DFT results

According to vdW-DF3-opt2, Pb4V2O4(Se2O5)(SeO3)4 [Fdd2] has an average volume per atom of 15 Å³/atom. As measured, Pb4V2O4(Se2O5)(SeO3)4 (Fdd2) has a volume of 15.07 Å³/atom (296 K, diffraction).

At the r²SCAN level, Ag3Hf2F14 [P-1] shows a B/G ratio of 1.83, a longitudinal acoustic velocity of 3.41 km/s, a shear wave velocity of 1.92 km/s, an average sound velocity of 2.13 km/s, a Debye temperature θ_D of 259 K and a minimum lattice thermal conductivity of 0.67 W/(m·K).

According to r2SCAN+rVV10 with HSE06 band edges, Al on Sn's site in MgZnSn2As4 [I-4] (site 2d at 0 0.5 0.75, in the growth that favours it most) has a formation energy at the VBM for charge state +1 of 1.46 eV, a formation energy at the VBM for charge state 0 of 0.92 eV and a formation energy at the VBM for charge state -1 of 0.94 eV.

At the r²SCAN level, BaPtIrO6 [P312] shows an energy above the hull (EAH) of 17 meV per atom, a cohesion energy of 4.85 eV per atom, a theoretical density of 7.47 g/cm^3 and a formation energy with SOC of -1.333 eV per atom.

At the r²SCAN level, Ca3AuN [Pm-3m] (remark: the magnetic order is undecided) shows a net spin moment of 0.1 Bohr magnetons per atom.

At the r²SCAN level, Sr8La [I4/mmm] shows a Sr 4d contribution to N(E_F) in states per eV per Sr atom of 0.64, a La 5d contribution to N(E_F) in states per eV per La atom of 1.22 and a La 4f contribution to N(E_F) in states per eV per La atom of 0.044.

At the r²SCAN level, MgCu2SnSe3Te [Cm] (remark: without LO-TO splitting) shows a highest Γ-point phonon frequency of 289 1/cm.

According to r2SCAN+U, MnAlTeO6 [C2/c] has a net spin moment of 0.4 Bohr magnetons per atom.